First-principles data

Calculations on Br2ClCsTl2 (space group I4/mmm, no. 139) with r2SCAN yield a crystal density of 5.21 g/cm3, a decomposition energy (negative if stable) of 14 meV atom⁻¹ and a cohesive energy of 2.85 eV atom⁻¹. With HSE06, we obtain for CaI2O8 (space group P-1) a computed Eg (direct) of 3.14 eV. With MACE-MPA-0 (machine-learned potential), we obtain for CTiW (space group R3m, no. 160) an atomic volume of 12.7 A^3/atom. With HSE06@PBE, we obtain for hexagonal lanthanum sesquioxide (space group P-3m1, no. 164) a computed smallest valence-to-conduction band gap at the same k-point of 5.811 eV. Experiment gives La2O3 (C-form, Ia-3) an optical gap of 5.6 eV (film, onset of strong absorption, UV absorption edge). With PBEsol, we obtain for B1 calcium monosulfide an average electronic part of the relative permittivity of 5.208, an orientationally averaged refractive index in the long-wavelength limit of 2.282 and an optical birefringence (extraordinary minus ordinary) of 0.000. Calculations on NaBeN (space group Pnma) with r2SCAN yield an atomic volume of 10.6 A^3/atom. Calculations on LiPdIn2 (space group Fm-3m) with r2SCAN+rVV10 yield a heat of formation of -0.52 eV atom⁻¹. Calculations on layered Li2MnO3 (space group C2/m, no. 12) (transition: Néel) with r2SCAN+U fit to orders yield a paramagnetic Curie temperature θp by total-energy mapping of magnetic orders of 34 K, a width of the magnon spectrum from mapping the energies of magnetic orders onto a spin model of 10 meV and a magnon speed from a fit to the energies of magnetic configurations of 0.6 km s⁻¹. Measurements on it find a Curie-Weiss temperature of -44 K (from the magnetic susceptibility, on a polycrystal). With r2SCAN, we obtain for As4CuGaGeSi (space group I-4, no. 82) a net spin moment of 0.00 μB/atom. Calculations on a (110)-oriented CoFe3Ni2 surface (space group Pmmm, no. 47) (8.2 Å slab) with PBE yield a net spin moment of 1.86 μB/atom. Calculations on layered LiCoO2 (space group R-3m) with PBEsol yield a K0 of 161 GPa. As measured, it has a bulk modulus of 149 GPa (powder, high-pressure X-ray diffraction). Calculations on NaGe3P3 (space group Pmc21) with r2SCAN yield a net spin moment of 0.00 μB/atom. Calculations on CoI2 (space group I-42d) with r2SCAN+rVV10 yield a crystal density of 4.94 g/cm3 and a cohesive energy of 2.89 eV atom⁻¹. Experimentally, CoI2 (P-3m1) has a cohesive energy of 2.52 eV per atom (heats of formation). Experimentally, CoI2 (α, P-3m1) has a density of 5.584 g/cm³. Calculations on Hf2LaN3 (space group P-3m1, no. 164) (non-spin-polarized) with r2SCAN yield a heat of formation of -1.84 eV atom⁻¹. With PBE+D3(BJ), we obtain for a sheet of MnS2 (space group P-1) (1 layer) a cleavage energy Ecl of 0.45 J m⁻². Calculations on Li2BaSnSe4 (space group I-42m) with G0W0 with spin-orbit coupling yield a computed Eg of 3.28 eV. In experiments on Li2BaSnSe4 (I-42m), the band gap is 2.18 eV (tetragonal). With r2SCAN, we obtain for Ir3Al5 (space group P63/mcm) a net spin moment of 0.00 μB/atom. With PBEsol, we obtain for zinc-blende boron monoarsenide (under 3 GPa) a cell length a of 4.748 Å, a crystal density of 5.319 g/cm3, a mean nearest-neighbour (NN) spacing of 2.056 Å, a shortest bond length from B to its first coordination sphere of 2.056 Å, a distance from boron to the furthest atom in its first coordination sphere of 2.056 Å and a ΔV/V of -2.017 %. In experiments on BAs (cubic, F-43m) at ambient pressure, a = 4.777 Å (298 K). In experiments on BAs (zincblende, F-43m) at ambient pressure, the density is 5.22 g/cm³ (300 K). With PBEsol, we obtain for BN (space group F-43m) (-3% biaxial strain in the (110) plane) a computed Eg of 3.90 eV. In the lab, unstrained BN (zincblende, F-43m) shows a band gap of 6.22 eV. Calculations on MgO2Sn (space group R3m, no. 160) with PBEsol yield a heat of formation of -1.75 eV atom⁻¹. With r2SCAN, we obtain for Cl6CrLiMn (space group R3, no. 146) an energy change from FM to the most stable non-FM ordering of -15 meV per magnetic atom. With HSE06 under pressure (with r2SCAN's cells and pressures), we obtain for MgNNa (space group Pbcm, no. 57) a HSE06 hydrostatic gap deformation potential ∂Eg/∂ln V of -5.66 eV and a HSE06 minimum direct gap deformation potential dE_g^dir/d ln V of -5.87 eV. With PBEsol, we obtain for LiNb2In2 (space group I4/mmm) a computed Eg of 0.00 eV. With SevenNet-l3i5 (machine-learned potential), we obtain for CoNi4Si10 (space group I4/mmm, no. 139) (-3% strain applied along the [100] axis) a total energy per atom referenced to zero strain of 2.478 meV atom⁻¹ and a uniaxial stress (tension positive) of -1.908 GPa. With r2SCAN, we obtain for MgRu2Y2 (space group Immm, no. 71) an atomic volume of 21.1 A^3/atom. With r2SCAN, we obtain for Br5LiPb2 (space group C2/c, no. 15) a high-frequency dielectric constant ε∞ of 5.21. Calculations on ordered Sc0.5Al0.5N (space group P-4m2, no. 115) (keeping the GaAlN2 lattice) with MS2 yield an electron effective mass m* of 0.56 m0. With HSE06, we obtain for rhombohedral tetraaluminium tricarbide (under uniaxial strain of +2.25% in the [0001] direction, other dimensions fixed) a computed Eg of 2.11 eV. In the lab, unstrained Al4C3 (R-3m) shows a band gap of 3.0 eV (approximate value). Calculations on CdH2O2 (space group P-3m1, no. 164) (-1.6% (0001) biaxial strain) with PBE+D3(BJ) yield a directional harmonic mean hole mass ⟨1/mh*⟩⁻¹ of 1.155 m0, a Hill-averaged shear modulus GH of 23.02 GPa, a Young's modulus (Voigt–Reuss–Hill average) of 60.08 GPa, an elastic stiffness coefficient c11 of 112.4 GPa and an elastic stiffness coefficient c12 of 58.45 GPa. Calculations on Ba2FO3Tl (space group I4mm, no. 107) with r2SCAN+rVV10 yield a crystal density of 7.18 g/cm3, a decomposition energy (negative if stable) of 19 meV atom⁻¹ and a cohesive energy of 4.79 eV atom⁻¹. With r2SCAN, we obtain for CaS2Tl2 (space group P-3m1, no. 164) an atomic volume of 28.5 A^3/atom. Calculations on LuScAg2Si2 (space group P-6m2) with r2SCAN yield a crystal density of 7.32 g/cm3, a cohesive energy of 4.38 eV atom⁻¹ and a N(EF) of 0.14 per eV per atom.